Calculated properties

- CaMg2Sb2 (space group P-3m1): rev-vdW-DF2 cell volume per atom 29.1 Å³/atom [observed: volume 28.51 Å³/atom (diffraction)]
- cubic barium fluoride (space group Fm-3m), at 8 GPa: PBE+D3(BJ) cell volume per atom 18.1 Å³/atom [observed: BaF2 (Fm-3m) at ambient pressure: volume 19.86 Å³/atom (diffraction)]
- Be2SiAs2I2 (space group P-4m2): HSE06+D3 cell volume per atom 22.8 Å³/atom
- tetragonal magnesium zinc oxide MgZn2O3 (space group I-4m2): DFT (PBEsol) cell volume per atom 11.8 Å³/atom
- alpha-cesium antimony chloride (space group P-3m1): r2SCAN meta-GGA cell volume per atom 33.9 Å³/atom [observed: Cs3Sb2Cl9 (P321): volume 33.68 Å³/atom (diffraction)]
- rutile SnO2 (space group P42/mnm): PBE+D3 cell volume per atom 12.7 Å³/atom [observed: volume 11.92 Å³/atom (diffraction)]
- cubic barium copper tantalum oxide Ba2CuTaO6 (space group Fm-3m): DFT (PBE) cell volume per atom 13.5 Å³/atom
- rhombohedral sodium copper scandium sulfide NaCuSc2S4 (space group R3m): r2SCAN meta-GGA cell volume per atom 19.1 Å³/atom